Benchmark for ScPo (P63/mmc)

Lattice constant c: calculated: DFT-r2SCAN 7.77 Å | measured: 6.92 Å (anti-NiAs type, 298 K)
Lattice constant a: calculated: DFT-r2SCAN 4.087 Å | measured: 4.206 Å (diffraction)
Volume: calculated: optB88-vdW 28.52 Å³/atom; PET-MAD-S 1.6 (machine-learned potential) 27.9 Å³/atom; DFT-PBEsol 26.98 Å³/atom; SCAN 27.72 Å³/atom; DFT (LDA) 26.52 Å³/atom; N12 26.94 Å³/atom; r2SCAN+D3(BJ) 27.47 Å³/atom; r2SCAN+rVV10 27.76 Å³/atom; r2SCAN+SOC 28.09 Å³/atom; DFT-r2SCAN 28.1 Å³/atom; DFT-HSE06 27.68 Å³/atom; rev-vdW-DF2 28.06 Å³/atom | measured: 26.50 Å³/atom (diffraction)